Calculations on Li2Au2GaGe in P-6m2 with r²SCAN yield a mean Li Bader volume of 3.6 Å3, a mean Au Bader volume of 27.3 Å3, a mean Ga Bader volume of 17.0 Å3 and a mean Ge Bader volume of 19.1 Å3.

With r²SCAN, we obtain for Ti12FeCo3 in C2/m (-1% biaxial strain in the (001) plane) a maximum first-shell Fe–neighbour separation r_max of 2.700 angstrom and an out-of-plane strain normal to (001) of 0.937 %.

Calculations on Ba2NiPdO5 in Cmc2_1, no. 36 with r²SCAN+U yield an average Ba Bader charge of 1.56 e, an average Ni Bader charge of 1.28 e, an average Pd Bader charge of 1.26 e and an average O Bader charge of -1.13 e.

With r²SCAN+rVV10 with HSE06 band edges, we obtain for Mg on Cu's site in Cu2MgGeTe4 in I-42m (in the growth that favours it most) a formation energy in the +1 charge state with the Fermi level at the valence band maximum of 0.10 eV and a formation energy in the 0 charge state with the Fermi level at the valence band maximum of 0.95 eV.

Calculations on CaScGaO4 in Pnma, no. 62 with a hybrid's calculation of manganese's light (HSE06 ΔSCF on r²SCAN+U's structure, scaled to measurement) yield a photon energy of Mn(II) emission of 1.55 eV.

Calculations on ordered TiS0.5Se0.5Te in P3m1, no. 156 with r²SCAN+D3(BJ) yield a lowest Γ-point phonon frequency excluding acoustic modes (imaginary reported as negative) of 23.16 cm^-1.

Calculations on Ca2Sn2S5 in Cmc2_1, no. 36 with r²SCAN+rVV10 yield a ∂E_g/∂p of -487 meV/GPa, a calculated band gap volume deformation potential of 9.05 eV, a calculated slope of the minimum direct gap vs. ln(V/V_0) of 6.71 eV and a bulk modulus B of 18.6 GPa.

With PBEsol with the coupling to phonons, we obtain for NbTcN in P4/nmm, no. 129 a γ of 5.71 mJ/(mol K²).

Calculations on CaMg30VO32 in P4/mmm, no. 123 with HSE06 yield a size of the largest magnetic moment inside any vanadium atomic sphere of 2.23 μ_B.

With r²SCAN, we obtain for amorphous Fe39B25Co24Ti12 (remark: a learned potential made the glass) a material density of 7.075 g/cm^3, an average coordination number of 12.095, a mean bond length ⟨d⟩ of 2.461 angstrom and a formation energy per atom (E_form) of -0.097 eV/atom.

With r²SCAN, we obtain for Y2Cu2O5 in C2/m, no. 12 (300 K) a κ_lat of 3.2 W/mK, a lattice thermal conductivity κ_pure of isotopically pure material of 3.2 W/mK, a lattice thermal conductivity at a grain size of 100 nm of 2.5 W/mK, a lattice thermal diffusivity of 1.1 mm²/s, a heat capacity at constant volume (C_v) of 2.78 MJ/(m³ K) and a heat-capacity-weighted anharmonic phonon linewidth as a percentage of frequency of 7.3.

With r²SCAN, we obtain for CoGaGe in F-43m a real permittivity ε′ at 633 nm of -2.6 and a dielectric loss factor ε″ at 633 nm wavelength of 13.